First-principles data

| crystal | symmetry | case | measured | functional | remark | result |
|---|---|---|---|---|---|---|
| cubic CoGa(111)/hexagonal BN(0001) | - | - | - | r2SCAN+rVV10 with HSE06 band edges | this method failed a lab check: a barrier's change between two metals on one substrate | electron barrier 2.32 eV; hole barrier 3.20 eV |
| Sc₅Sn₂Ge₂ | #64 | tin-119 Mössbauer spectra | - | r2SCAN meta-GGA | - | isomer shift against CaSnO3 or SnO2 (Sn) 1.95 mm/s; quadrupole splitting (Sn) -1.31 mm/s; field gradient Vzz (Sn) 15.2 ×10²¹ V/m²; field gradient's asymmetry (Sn) 0.49 |
| Tl2CdSnCl6 | R-3 | - | - | r2SCAN+rVV10 | - | mean electron mass 0.46 electron masses |
| NiHfF₆ | #148 | - | - | r2SCAN+U | - | volume 14 Å³ per atom |
| FeCo₄Ga | #12 | - | - | r2SCAN, Reuss's bound at 300 K | - | Reuss bulk modulus at 300 K by r2SCAN 172.3 GPa |
| AlB2-type MgB2 | P6/mmm | - | volume 9.68 Å³/atom (diffraction) | vdW-DF3-opt2 | - | volume 10 Å³ per atom |
| CsVCl₆ | #216 | - | - | r2SCAN meta-GGA | doubtful | hole mass (harmonic mean over directions) 2.382 m_e |
| TlPdF6 | P-1 | - | - | r2SCAN shifted to the HSE06 gap | - | computed onset above band gap 0.40 eV; onset of direct absorption at 10 per μm 3.03 eV; direct absorption at 589 nm 0.00 per μm; efficiency of an ideal solar cell 0.5 μm thick by direct absorption 9.1 % |
| (0001) BiHg₃Se₃SBr surface | #186 | - | - | r2SCAN+rVV10 | - | surface energy 0.2 J/m² |
| InAl3P4 | Pmm2 | - | - | DFT (PBEsol) | - | lowest optical phonon at the zone centre (negative if imaginary) 78.54 cm⁻¹; mean lattice thermal conductivity at 300 K 26.57 W/(m K); mean lattice thermal conductivity at 300 K with a single isotope of each element 26.61 W/(m K) |
| ZnGa₄Al₂ | #11 | - | - | r2SCAN meta-GGA | - | mean Bader basin volume (Zn) 16.5 Å³; mean Bader basin volume (Ga) 19.6 Å³; mean Bader basin volume (Al) 14.0 Å³ |
| CsSnAlF₆ | #1 | - | - | DFT (PBEsol) | - | lowest optical phonon at the zone centre (negative if imaginary) 49.20 cm⁻¹; mean electronic relative permittivity 2.453; long-wavelength refractive index (mean over directions) 1.566 |
| CaAuGa | #44 | - | - | r2SCAN meta-GGA | - | computed band gap with spin-orbit coupling 0.00 eV |
| K2SeI2Br4 | I4/m | - | - | r2SCAN+rVV10 | - | electron density of states mass 1.4 m_e; effective density of conduction states at 300 K 4.3e+19 per cm³; distance to the next conduction band 0.89 eV; hole mass 1.6 m_e; hole density of states mass 5.0 m_e; effective density of valence states at 300 K 2.8e+20 per cm³ |
| Ba6Mg11F34 | P-1 | at 300 K | - | r2SCAN meta-GGA | - | lattice thermal conductivity 1.8 W/(m K); isotopically pure lattice thermal conductivity 1.8 W/(m K); lattice thermal conductivity in 100 nm grains 1.5 W/(m K); lattice thermal diffusivity 0.67 mm²/s; isochoric heat capacity 2.66 MJ/(m³ K); heat capacity weighted anharmonic linewidth percent of frequency 3.4 |
| TaSn | #198 | - | - | r2SCAN meta-GGA | - | wavelength (dip in reflectance) 410 nm; reflectance (dip in reflectance) 40 % |